DFT-HSE06 run on CuScS2 in I-42d finished: calculated lowest direct band-gap energy E_dir = 2.469 eV [observed: CuScS2 (P3m1): smallest direct gap = 2.3 eV (optical absorption)]
r²SCAN+U run on monoclinic Zn2MnTa2O8 in C2/c finished: TN = 3.4 K, T_MFA = 16 K, Curie–Weiss temperature = -20 K, magnon energy bandwidth = 1.4 meV, fastest spin-wave speed = 0.54 km/s, minimum spin-wave velocity = 0.22 km/s
DFT-r2SCAN run on glassy Co–Hf–Fe–P (56 at.% Co, 18 at.% Hf, 12 at.% Fe and 14 at.% P) (remark: a learned potential made the glass) finished: harmonic heat capacity at 100 K = 0.184 J/g·K, harmonic heat capacity at 150 K = 0.242 J/g·K, harmonic heat capacity at 200 K = 0.272 J/g·K, harmonic heat capacity at 250 K = 0.290 J/g·K, harmonic heat capacity at room temperature = 0.300 J/g·K, harmonic heat capacity at 400 K = 0.311 J/g·K
r²SCAN+rVV10 run on Ni3Se2 (10-11)/ZrSiO4 (110) stack (remark: this method failed a lab check: work of separation) finished: work of separation per unit area = 0.33 J m⁻²
r²SCAN+rVV10 run on tetragonal CdIn2SnAs4 in I-42m, (110) face, top layer In2As2, then CdSnAs2 and, on the other side, top layer CdSnAs2, then In2As2 finished: average surface energy = 0.69 J m⁻², isotropic part of the mean tensile surface stress = 0.5 N/m
DFT-r2SCAN run on L12 CrNi3, +1% uniaxial strain along [001] finished: lowest ω_opt(Γ) (< 0 if imaginary) = 216.8 cm^-1
DFT-r2SCAN run on tetragonal ZrIr5Al4 in P4/mmm finished: calculated fundamental gap including spin–orbit effects = 0.00 eV
DFT-r2SCAN run on trigonal KMo3N4 in P-3m1 finished: bulk elastic modulus = 233 GPa
r²SCAN with HSE06 band edges run on 6H-RbMgF3, Mg self-interstitial (remark: further charges may be stable) finished: double donor level (2+/+) above Ev = 6.80 eV, double donor level (2+/+) below Ec = 2.50 eV, donor level (+/0) above Ev = 8.09 eV, donor level (+/0) below Ec = 1.20 eV
DFT-r2SCAN run on orthorhombic La3Pt5Si in Imma finished: intraband plasma frequency = 2.53 eV, root mean square (RMS) electron velocity on the Fermi surface = 3.23 ×10⁵ m/s, product of electrical resistivity ρ and carrier mean free path λ = 27.8 ×10⁻¹⁶ Ω m², lowest Drude plasma frequency = 2.20 eV, largest principal plasma frequency = 2.97 eV, ρλ along the most favorable axis = 22.5 ×10⁻¹⁶ Ω m²
DFT-r2SCAN run on cubic SmAg2In in Fm-3m finished: colour parameter L* = 79, redness (a*) = -3, b* (CIELAB color) = 9, chroma (C*ab) = 10
DFT-r2SCAN run on orthorhombic LaMnNi4 in Cmmm finished: main component Vzz of the EFG tensor at La = 7.20 ×10²¹ V/m², η of the EFG at La = 0.10, magnitude of the La quadrupole coupling constant = 35.8 MHz, La NQR frequency ν_NQR (highest line) = 7.67 MHz, main component Vzz of the EFG tensor at Mn = 7.24 ×10²¹ V/m², η of the EFG at Mn = 0.94
DFT-r2SCAN run on monoclinic Zn2(BO3)(OH) in P2_1 (remark: signs depend on the cell's orientation) finished: piezoelectric stress constant (e34) = 0.12 C/m², piezoelectric stress constant (e36) = 0.12 C/m²
r²SCAN+rVV10 with HSE06 band edges run on cubic CsPbBr3 (100)/Cs2HgO2 (001) interface finished: VBO (CsPbBr3 − Cs2HgO2) = 1.63 eV
rVV10 run on tetragonal CuCoSe2 in P-4m2 (remark: not the ground state) finished: elastic stiffness constant C12 = 13.85 GPa, elastic stiffness constant C13 = 19.18 GPa, elastic stiffness constant C33 = 39.44 GPa, elastic stiffness constant C44 = 9.44 GPa, largest local spin magnetic moment μ_spin = 1.555 μ_B, Poisson's ratio (Voigt–Reuss–Hill average) = 0.292
r²SCAN+rVV10 run on rhombohedral Rb4Np3PuS8 in R-3m finished: effective density of states in the valence band at room temperature = 1.3e+20 cm^-3, VB1–VB2 splitting in the spin channel of the VBM = 0.08 eV, E_VBM − E_VBM(opposite spin) = 0.19 eV
DFT-r2SCAN run on Dy6Co2Al in Immm (remark: metallic, and in good metals electrons carry most of the heat) finished: ratio of bulk to shear moduli (K/G) = 1.83, speed of longitudinal sound waves = 3.33 km/s, transverse sound velocity = 1.87 km/s, vm = 2.09 km/s, Debye temp. = 215 K, κL,min = 0.47 W m-1 K-1
r²SCAN+U run on SrCaMn(PO4)2 in P-1 finished: electron effective mass along a direction 11° from [100] = 0.50 m₀, me* (9° from [001]) = 0.57 m₀, conduction-band effective mass 13° off the ac-plane normal = 0.61 m₀
SCAN+rVV10 run on In2O2ClBr in Pmm2, on the lattice of Tl2O2ClBr (remark: doubtful) finished: hole eff. mass (directional harmonic avg.) = 2.169 m₀
r²SCAN+U run on trigonal Sr3CrV2O9 in P-3m1 finished: mean Bader effective charge QB of Sr = 1.63 e, mean Bader effective charge QB of Cr = 1.89 e, mean Bader effective charge QB of V = 2.29 e, mean Bader effective charge QB of O = -1.26 e
r²SCAN+rVV10 run on tetragonal PuSbTe in P4/nmm finished: ⟨V_Bader⟩(Pu) = 21.9 Å^3, ⟨V_Bader⟩(Sb) = 28.8 Å^3, ⟨V_Bader⟩(Te) = 35.3 Å^3
DFT-r2SCAN run on trigonal LaLuCu2O4 in P-3m1 finished: lowest ω_opt(Γ) (< 0 if imaginary) = 50.64 cm^-1
DFT-PBEsol run on KB2AsO6 in R-3 finished: lowest ω_opt(Γ) (< 0 if imaginary) = 116.9 cm^-1, mean clamped-ion dielectric constant = 3.038, orientationally averaged refractive index in the long-wavelength limit = 1.743, birefringence (ne − no) = -0.242
DFT-r2SCAN run on orthorhombic Ti5Ge4 in Pnma finished: shear modulus of elasticity = 86 GPa, modulus of elasticity = 214 GPa
GAM run on hexagonal La5CuBi3 in P6_3/mcm finished: D(E) averaged from about 0.4 eV below to about 0.4 eV above EF = 1.412 states/eV per atom
HSE06 + SOC run on tetragonal ordered Ba0.75Sr0.25TiO3 in I4mm, p-type transport finished: highest power factor normalised by the relaxation time at room temperature = 13 ×10¹⁰ W/(m K² s), highest power factor normalised by the relaxation time at 600 K = 29 ×10¹⁰ W/(m K² s), highest power factor normalised by the relaxation time at 900 K = 48 ×10¹⁰ W/(m K² s)
DFT-r2SCAN run on rhombohedral HfAuN in R-3m finished: volume = 16.3 A^3/atom
DFT-r2SCAN run on monoclinic GeNbTe6 in Pm finished: E_f = -0.12 eV per atom
r²SCAN+U run on BeMn3O4 in P-43m finished: bulk elastic modulus = 138 GPa
GW (G₀W₀@r²SCAN) run on ZnO finished: QP weight at the VBM = 0.75, quasiparticle weight at the conduction band minimum = 0.82
DFT-r2SCAN run on fluorite-type PtAl2 in Fm-3m, (331) surface finished: E_vac − EF = 4.45 eV
r²SCAN+rVV10 run on monoclinic Ba3AgO in C2/m finished: calculated band gap Eg = 0.00 eV